Computed values

Crystal, Space group, Case, Theory, Remark, Result, measured
Rb2(H6TeO6)(SO4), P21/c, -, r²SCAN + SOC, -, valence spin splitting 0.00 meV; valence spin splitting coefficient α 0.00 eV Å; conduction spin splitting 0.00 meV; conduction spin splitting coefficient α 0.00 eV Å, -
NaLa2IrO6, P21/c, -, r2SCAN meta-GGA, -, volume 13 Å³/atom, volume 13.35 Å³/atom (diffraction)
YNbN₂, P3m1, P3m1 order with 25% unlike pairs, r2SCAN meta-GGA, -, volume 12 Å³/atom, -
Zr₄GaSnC₂, P6̄m2, -, SG4, -, volume 17 Å³/atom, -
BaZn₂(PO₄)₂, P2₁/c, "H at an interstitial site (Hᵢ), in the growth that favours it most", r²SCAN with HSE06 band edges, -, formation energy with Fermi level at valence band top (charge +1) -1.84 eV; formation energy with Fermi level at valence band top (charge 0) 3.07 eV; formation energy with Fermi level at valence band top (charge -1) 6.41 eV, -
La₂ZnNiS₅, Ima2, -, r²SCAN+rVV10, -, volume 22 Å³/atom, -
wurtz-stannite Cu₂MgSiSe₄, -, -, r2SCAN meta-GGA, signs depend on the cell's orientation, ions' part of the Pockels coefficient (r33) -0.29 pm/V; ions' part of the Pockels coefficient (r23) 0.43 pm/V; ions' part of the Pockels coefficient (r42) 0.21 pm/V; ions' part of the Pockels coefficient (r13) 0.03 pm/V; ions' part of the Pockels coefficient (r51) 0.27 pm/V, -
PrTiGe, P4/nmm, (001) surface, r2SCAN meta-GGA, -, surface energy 0.6 J/m2, -
CaCu₄Ga, Cmmm, -, r2SCAN meta-GGA, -, elastic constant (C11) 145 GPa; elastic constant (C12) 59.2 GPa; elastic constant (C13) 75.2 GPa; elastic constant (C22) 156 GPa; elastic constant (C23) 75.9 GPa; elastic constant (C33) 184 GPa, -
(HI)(I2), P21/c, (310) surface, r²SCAN+rVV10, -, surface energy 0.2 J/m2, -
K₂ThSnSeS₃, Pm, -, PET-MAD-S 1.6+D3(BJ) (machine-learned potential), -, bulk modulus 37 GPa, -
AgAsS2, R-3, at 300 K, r2SCAN meta-GGA, -, frequency below which heat is carried in 100 nm grains (50%) 22 cm-1; frequency below which heat is carried in 100 nm grains (90%) 53 cm-1, -
Ca₄AsS₂Br, I4/mmm, -, r²SCAN+rVV10, -, volume 25 Å³/atom, -
Nb14RhPd, Cmmm, -, r2SCAN meta-GGA, -, mean Bader basin volume (Nb) 17.1 Å³; mean Bader basin volume (Rh) 20.4 Å³; mean Bader basin volume (Pd) 19.8 Å³, -
zinc-blende ZnS, F-43m, "(110) surface, slab: large", the study of adsorption in HSE06 (starting from r²SCAN's structures), -, adsorption energy of H by HSE06 1.83 eV, -
monoclinic HfZrO₄(102̄) on top of hexagonal WC(112̄0), -, -, r²SCAN+rVV10, this method missed its lab check, static permittivity of the film along the normal 20.8, -
Ta₃TiCN₃, P4mm, -, PBEsol+DMFT, -, largest lasting moment of a d shell in the paramagnet 0.105 μB; largest instantaneous moment of a d shell 1.452 μB; mass enhancement of the quasiparticles 1.057, -
CaAl₂S₄, I422, +0.8% uniaxial strain along [100], DFT-LDA, doubtful, hole mass (harmonic mean over directions) 1.091 m_e, -
Na2SrUBr8, P2/m, -, r²SCAN+U, -, "sizes of spin moments (with spin-orbit coupling, U) 1.84 μB; net spin moment (with spin-orbit coupling) 1.90 μB per formula unit", -
MgRuIrO₆, P3̄1c, at 600 K, r2SCAN meta-GGA, "metallic, and in good metals electrons carry most of the heat; the lattice part leaves out scattering by electrons, so may be too high", lattice thermal conductivity within one 100 nm grain (a) 5.3 W/(m K); lattice thermal conductivity within one 100 nm grain (b) 5.3 W/(m K); lattice thermal conductivity within one 100 nm grain (c) 5.6 W/(m K), -
Ca2SiO3(OH)2, Pbca, -, r2SCAN meta-GGA, -, distance to the next valence band 0.00 eV, -
TiPd₅Si, P4/mmm, -, r2SCAN meta-GGA, -, elastic constant (C11) 270 GPa; elastic constant (C12) 163 GPa; elastic constant (C13) 141 GPa; elastic constant (C33) 282 GPa; elastic constant (C44) 80.2 GPa; elastic constant (C66) 107 GPa, -
BiAlO₃, R3m, -, r2SCAN meta-GGA, signs depend on the cell's orientation, electrons' part of the Pockels coefficient (r51) 1.63 pm/V; electrons' part of the Pockels coefficient (r13) 1.53 pm/V; electrons' part of the Pockels coefficient (r33) 0.06 pm/V; electrons' part of the Pockels coefficient (r22) -1.00 pm/V, -
Fe₄PtPdNi₂, Cmmm, at 10 GPa, MACE-MPA-0 (machine-learned potential), -, volume 12 Å³/atom, -
Ta₁₁Ru, Immm, -, r2SCAN meta-GGA, -, mean Bader basin volume (Ta) 17.4 Å³; mean Bader basin volume (Ru) 20.1 Å³, -
Pt₉Sn₂Bi, P4/mmm, -, r2SCAN meta-GGA, -, resistivity times mean free path along worst axis 52.9 ×10⁻¹⁶ Ω m², -
InSn₂I₅, I4/mcm, -, r²SCAN+rVV10, -, shear modulus 9.6 GPa; Young's modulus 24.1 GPa; Poisson ratio 0.25; density 5.60 g/cm³; hydrostatic bulk modulus 16.3 GPa; universal anisotropy index 0.49, -
IrZn2Sb, P41212, -, r²SCAN+rVV10, -, volume 18 Å³/atom, -
LiRaVF6, C2, -, r²SCAN + SOC, -, "orbital moments (spins along b, V) -0.038 μB", -
Ta₆VRu, I4/mmm, "W-on-vanadium substitution (W_V), 1 in 4", r2SCAN meta-GGA, -, lattice constant a 4.538 Å; lattice constant c 13.10 Å; mean distance from the doped site to its 8 nearest neighbours 2.766 Å; change in volume per atom 0.428 %, -
CaBiAsO₆, P312, +1% biaxial strain in the (11-20) plane, GGA-PBEsol, -, lowest optical phonon at the zone centre (negative if imaginary) 104.5 cm⁻¹; mean electronic relative permittivity 4.368; long-wavelength refractive index (mean over directions) 2.090, -
dwornikite (NiSO₄·H₂O), -, -, HSEsol, -, computed least direct gap 5.59 eV, -